Crystal; Symmetry; Case; expt.; Method; Remark; Result
tetragonal ScBiRu2O6; P4/mmm; -; -; DFT (r2SCAN); doubtful: it includes the strain energy of another functional's geometry; heat of formation -1.25 eV atom⁻¹
orthorhombic Mg2MnPI3; Pmm2; -; -; DFT (r2SCAN); -; theoretical direct band gap 1.69 eV
trigonal PtS2; P-3m1; 2D sheet, 1L nanosheet; -; PBE+D3(BJ); -; cleavage energy 0.58 J/m²
CdBeSSe; P3m1; -; -; DFT-PBEsol; -; average volume per atom 20.7 Å^3/atom
PbI2; P63mc; sheet, 3 layers; -; PBE+D3(BJ); -; cleavage energy 0.20 J/m²
tetragonal Rb2(Cl3)(ClO4); I-42m; -; -; hybrid DFT (HSE06); -; "ε∞ 2.32; min ω_opt(Γ) -25 cm-1; maximum phonon frequency ω_max at Γ (with NAC) 1168 cm-1"
LiAl(TeO3)2; P3m1; -; -; DD-RSH-CAM with spin-orbit coupling; -; theoretical VBM–CBM gap 6.95 eV
cubic CsTlCl3; Fm-3m; -; -; r2SCAN+rVV10; -; average volume per atom 33.8 Å^3/atom
hexagonal LaPt2Cd3; P6/mmm; -; -; DFT (r2SCAN); -; theoretical VBM–CBM gap 0.00 eV
cubic ZrMnNi2; Fm-3m; -; -; DFT (r2SCAN); -; theoretical VBM–CBM gap 0.00 eV
LiBe2GaS4; Pc; -; -; DFT-PBE; -; theoretical direct band gap 2.94 eV
tetragonal PbZnSSe; P4/mmm; under an applied pressure of 6 GPa; -; DFT (r2SCAN); -; volumetric strain -7.713 %
rhombohedral MgGeN2; R-3m; -1.5% isotropic strain within the (0001) plane; -; PET-MAD-S 1.6+D3(BJ) (machine-learned potential); -; "ΔE vs. the undeformed cell 8.446 meV/atom; average of the two in-plane principal stresses (tension taken as positive) -10.12 GPa"
diamond cubic Si; Fd-3m; -; Poisson's ratio 0.279, longitudinal speed of sound 8.929 km/s (298 K, quasi-isotropic), transverse speed of sound 5.84 km/s (approximate, anisotropic), Debye temperature 645 K (diamond, 300 K); DFT-PBE; -; "VRH Poisson's ratio 0.215; polycrystalline longitudinal elastic wave velocity vl 8.694 km s⁻¹; speed of sound (shear waves, polycrystal) 5.240 km s⁻¹; Debye temperature from elastic wave velocities 631.0 K"
GaAs; -; -; density 5.32 g/cm³ (zincblende, 300 K), cohesive energy 3.34 eV per atom (with the zero-point energy taken out); DFT (r2SCAN); -; "density 5.27 g/cc; decomposition energy (negative if stable) -451 meV/atom; E_coh 3.30 eV atom⁻¹"
tetragonal RbIr2As2; I4/mmm; -; -; DFT (r2SCAN); -; magnetization M 0.00 Bohr magnetons per atom
MnRhO3; R3; -; -; r2SCAN+U; -; min(E_non-FM) − EFM 22 meV per magnetic atom
CsAlMo2O8; P-3m1; -; -; hybrid DFT (HSE06); -; theoretical VBM–CBM gap 5.59 eV
hexagonal ordered Hf0.5Ti0.5N; P-6m2; -; -; DFT-PBEsol; -; "unit-cell edge length a 3.030 angstrom; lattice constant c 5.229 angstrom; density 10.16 g/cc; mean NN distance 2.168 angstrom"
monoclinic Be2(HSO4)2(SO4); C2; -; -; DFT-PBE; -; theoretical direct band gap 6.11 eV
monoclinic Pb7O4(BO3)Br3; C2/c; -; -; DFT (r2SCAN); -; "density 7.67 g/cc; decomposition energy (negative if stable) 1 meV/atom; E_coh 4.23 eV atom⁻¹"
NiAs-type MgS; -; -; -; DFT (r2SCAN); -; theoretical VBM–CBM gap 4.08 eV
tetragonal LiTi2Ir4; P4/mmm; -; -; DFT (r2SCAN); -; heat of formation -0.55 eV atom⁻¹
orthorhombic SrCaCo2O5; Pmmm; -; -; DFT (r2SCAN); -; "density 5.05 g/cc; E_coh 5.16 eV atom⁻¹"